Computed values

Within r2SCAN, CuLi3Cl4 [R3m] (remark: without LO-TO splitting) is found to have a highest-frequency Γ mode without LO–TO splitting of 417 cm-1. AgKO2 [C2/c] (+1.5% (001) biaxial strain, out-of-plane dimension fixed) was studied in r2SCAN (remark: without LO-TO splitting), where its highest-frequency Γ mode without LO–TO splitting equals 592 cm-1. Within CHGNet 0.3.0 (machine-learned potential), InZnY2 [Fm-3m] (biaxially strained by +0.5% in the (110) plane) (remark: without LO-TO splitting) is found to have a highest-frequency Γ mode without LO–TO splitting of 96 cm-1. Al2In3Sb5 [Imm2] was studied in PBEsol (remark: without LO-TO splitting), where its highest-frequency Γ mode without LO–TO splitting equals 301 cm-1. Sr2PdTeO6 [C2/m] was studied in PBEsol (remark: without LO-TO splitting), where its highest-frequency Γ mode without LO–TO splitting equals 695 cm-1. InScY2N4 [Pmmm] was studied in MACE-MPA-0 (machine-learned potential) (remark: without LO-TO splitting), where its highest-frequency Γ mode without LO–TO splitting equals 565 cm-1. Within r2SCAN, 27R-SiC [R3m] (remark: without LO-TO splitting) is found to have a highest-frequency Γ mode without LO–TO splitting of 963 cm-1. In experiments on SiC (3C (zinc blende), F-43m), the highest zone-centre phonon is 797.5 cm⁻¹ (292 K, FTIR reflectance). BiGaS2 [P2/c] was studied in PBEsol (remark: without LO-TO splitting), where its highest-frequency Γ mode without LO–TO splitting equals 344 cm-1. NiCoMn5 [R3m] was studied in PET-OMat-S (machine-learned potential) (remark: without LO-TO splitting), where its highest-frequency Γ mode without LO–TO splitting equals 264 cm-1. PtSrSb [P-6m2] was studied in r2SCAN+rVV10 (remark: without LO-TO splitting), where its highest-frequency Γ mode without LO–TO splitting equals 192 cm-1. Within MACE-MPA-0 (machine-learned potential), AlW6Mo [P4/mmm] (remark: without LO-TO splitting) is found to have a highest-frequency Γ mode without LO–TO splitting of 296 cm-1. Zn3CdS3Te [Cm] ([100] axis strained uniaxially by +3%) was studied in PET-OMAD-S (machine-learned potential) (remark: without LO-TO splitting), where its highest-frequency Γ mode without LO–TO splitting equals 297 cm-1. Within MACE-MPA-0+D3(BJ) (machine-learned potential), Ca5Sr3As4 [C2] ([010]–[001] shear strain: +3.38%) (remark: without LO-TO splitting) is found to have a highest-frequency Γ mode without LO–TO splitting of 205 cm-1. Within r2SCAN+U+rVV10, CoAgF6 [P-1] (remark: without LO-TO splitting) is found to have a highest-frequency Γ mode without LO–TO splitting of 651 cm-1. Mn2PbS6 [P-31m] was studied in PBEsol (remark: not the ground state; without LO-TO splitting), where its highest-frequency Γ mode without LO–TO splitting equals 343 cm-1. Within r2SCAN, GaSr4ON3 [Pbca] (remark: without LO-TO splitting) is found to have a highest-frequency Γ mode without LO–TO splitting of 707 cm-1. Within MACE-MPA-0 (machine-learned potential), CsNbO3 [R3m] (remark: without LO-TO splitting) is found to have a highest-frequency Γ mode without LO–TO splitting of 646 cm-1. InAl2PAs2 [Immm] was studied in HSE06 (remark: without LO-TO splitting), where its highest-frequency Γ mode without LO–TO splitting equals 282 cm-1. Within rVV10, Ta2Se [P4/nmm] (remark: without LO-TO splitting) is found to have a highest-frequency Γ mode without LO–TO splitting of 203 cm-1. HgBaGeSe4 [Ama2] was studied in r2SCAN+rVV10 (remark: without LO-TO splitting), where its highest-frequency Γ mode without LO–TO splitting equals 296 cm-1. Within r2SCAN, double perovskite TaScBa2O6 [Fm-3m] (remark: without LO-TO splitting) is found to have a highest-frequency Γ mode without LO–TO splitting of 813 cm-1. In3Ni2Zr [P6/mmm] was studied in PBEsol (remark: without LO-TO splitting), where its highest-frequency Γ mode without LO–TO splitting equals 284 cm-1. Within PBEsol, Li6KAsO6 [R-3m] (remark: without LO-TO splitting) is found to have a highest-frequency Γ mode without LO–TO splitting of 633 cm-1. Within PBEsol, Nb3Sb [Pm-3n] (at 4 gigapascals) (remark: without LO-TO splitting) is found to have a highest-frequency Γ mode without LO–TO splitting of 259 cm-1. In the lab, Nb3Sb (Pm-3n) at ambient pressure shows a highest zone-centre phonon of 257 cm⁻¹ (single crystal, 283 K, Raman scattering).